Computed values

Q: What does DFT (LDA) give for FeNi5 (P-6m2)?
A: The density of states within about 0.2 eV of the Fermi level is 1.525 states/eV per atom, the spin polarisation near the Fermi level is -59.97 % and the largest spin moment on one atom is 2.005 μB.

Q: What does DFT-HSE06 give for CdZnSb2 (P212121)?
A: The calculated band gap is 0.47 eV.

Q: What does DFT-HSE06 give for CoNiP6 (C2/m)?
A: The calculated band gap is 0.00 eV.

Task: estimate the r²SCAN+U result for Sr2NiWO6 (C2/m).
Answer: mean electron mass 3.10 m_e

Task: estimate the DFT-PBEsol result for beta-Mo2N (+1.6% uniaxial strain along [110]).
Answer: density of states within about 0.2 eV of the Fermi level 0.683 states/eV per atom, energy relative to the unstrained cell 3.646 meV/atom and uniaxial stress, positive in tension 6.287 GPa

Task: estimate the DFT-HSE06 result for InGa2PaBr8 (P2/m).
Answer: calculated band gap 1.69 eV

Q: What does DFT-r2SCAN give for AgMgF3 (Pnma)?
A: The electron Frohlich coupling is 3.39, the electron polaron binding is 158 meV, the electron polaron mass is 1.0 m_e and the mean longitudinal polar phonon is 44 meV.

Q: What does DFT-r2SCAN give for Ca2RhPd3Ge4 (P-4m2) (remark: metallic, and in good metals electrons carry most of the heat)?
A: The bulk over shear modulus is 2.91, the longitudinal sound speed is 4.68 km/s, the transverse sound speed is 2.27 km/s, the mean sound speed is 2.55 km/s, the Debye temperature is 288 K and the minimum lattice thermal conductivity is 0.74 W/(m K).

Q: What does r²SCAN+rVV10 give for CaCuScTe3 (Pnma)?
A: The electrons per atom (filled shells, Te 5p) is 4.9 and the band centre from the valence band top (filled shells, Te 5p) is -2.94 eV.

Q: What does DFT-r2SCAN give for SrLaAl3O7 (Cmm2) (at 300 K)?
A: The lattice thermal conductivity is 3.2 W/(m K), the isotopically pure lattice thermal conductivity is 3.2 W/(m K), the lattice thermal conductivity in 100 nm grains is 2.4 W/(m K), the lattice thermal diffusivity is 1.5 mm²/s, the isochoric heat capacity is 2.18 MJ/(m³ K) and the heat capacity weighted anharmonic linewidth percent of frequency is 2.3.

Task: estimate the r²SCAN+rVV10 result for La3AgGeSe7 (P63).
Answer: field gradient Vzz (Ag) 15.2 ×10²¹ V/m², field gradient's asymmetry (Ag) 0.00, field gradient Vzz (La) -6.10 ×10²¹ V/m², field gradient's asymmetry (La) 0.86, quadrupole coupling size (La) 30.4 MHz and highest NQR line (La) 5.99 MHz

Q: What does DFT-r2SCAN give for Ba2AgScO4 (P4/mmm)?
A: The rms displacement at 298 K (Ag, c) is 0.073 Å, the rms displacement at 298 K (Ag, perpendicular to c) is 0.115 Å, the rms displacement at 298 K (Ba, c) is 0.082 Å, the rms displacement at 298 K (Ba, perpendicular to c) is 0.093 Å, the rms displacement at 298 K (Sc, c) is 0.098 Å and the rms displacement at 298 K (Sc, perpendicular to c) is 0.064 Å.

Q: What does PET-OMAD-S (machine-learned potential) give for Mg2CdZnS4 (I-42m)?
A: The energy of formation is -1.07 eV/atom.

Task: estimate the r²SCAN with HSE06 band edges result for F incorporated on the O sublattice (F(O)) in AlWO4 (C2/m) (site 8j at 0.15 0.25 0.3) (remark: further charges may be stable).
Answer: zero phonon line (hole capture at charge 0) 1.59 eV, relaxation energy (hole capture at charge 0) 0.65 eV, mean phonon energy (hole capture at charge 0) 84 meV, lower bound on the Huang Rhys factor (hole capture at charge 0) 7.8, classical barrier to nonradiative capture (hole capture at charge 0) 0.34 eV and emission peak if radiative (hole capture at charge 0) 0.94 eV

Q: What does DFT-HSE06 give for Li2CuH3 (C2/c)?
A: The calculated band gap is 2.77 eV.

Task: estimate the r²SCAN+U result for V2Si2O7 (Fd-3m).
Answer: calculated least direct gap 2.10 eV

Task: estimate the r²SCAN+rVV10 result for amorphous Si50Ti25Zr25 oxide (remark: a learned potential made the glass).
Answer: Cahill-Pohl minimum thermal conductivity at 300 K 1.0 W/(m K), Cahill-Pohl minimum thermal conductivity at high temperature 1.2 W/(m K), longitudinal speed of sound 5.60 km/s and transverse speed of sound 3.12 km/s

Task: estimate the r²SCAN+rVV10 result for Fr2AuAs (Cmcm).
Answer: field gradient Vzz (Fr) -16.2 ×10²¹ V/m², field gradient's asymmetry (Fr) 0.41, field gradient Vzz (As) -9.76 ×10²¹ V/m², field gradient's asymmetry (As) 0.19, quadrupole coupling size (As) 73.4 MHz and highest NQR line (As) 36.9 MHz

Q: What does PET-MAD-S 1.6 (machine-learned potential) give for YZn2Al (P63/mmc)?
A: The shear modulus (Hill average) is 42.03 GPa, the Young's modulus (Hill average) is 105.3 GPa, the elastic constant C11 is 142.1 GPa, the elastic constant C12 is 47.57 GPa, the elastic constant C13 is 51.15 GPa and the elastic constant C33 is 79.27 GPa.

Q: What does DFT-HSE06 give for monoclinic Cu2GeS3?
A: The calculated least direct gap is 1.20 eV and the calculated band gap with spin-orbit coupling is 1.19 eV.
Experiment gives it a band gap of 1.59 eV (exciton photoluminescence).

Task: estimate the DFT-r2SCAN result for Ca2Pt3GaAl4 (P-4m2).
Answer: mean Bader charge (Ca) 1.43 e, mean Bader charge (Pt) -2.96 e, mean Bader charge (Ga) -0.87 e and mean Bader charge (Al) 1.73 e

Task: estimate the r²SCAN+SOC result for electrons in Mg3In2S6 (R3).
Answer: Seebeck coefficient at 600 K (doping 1e+18 per cm³) -427 μV/K, Seebeck coefficient at 600 K (doping 1e+19 per cm³) -235 μV/K and Seebeck coefficient at 600 K (doping 1e+20 per cm³) -84 μV/K

Q: What does RPA+ on r²SCAN's orbitals give for diffusion of interstitial W in SiC (4H, q = 0) (remark: this method missed its lab check)?
A: The migration barrier (within the (0 0 1) plane) is 3.19 eV.

Q: What does DFT-r2SCAN give for Fe2NiPt (Pmmm)?
A: The unscreened plasma energy of free electrons is 6.38 eV, the least unscreened plasma energy over polarisations is 6.31 eV, the plasmonic quality −ε1/ε2 at 633 nm is 0.03, the sunlight absorbed by an opaque piece is 36 %, the daylight through a 10 nm film is 15 % and the width of hyperbolic range is 0.00 eV.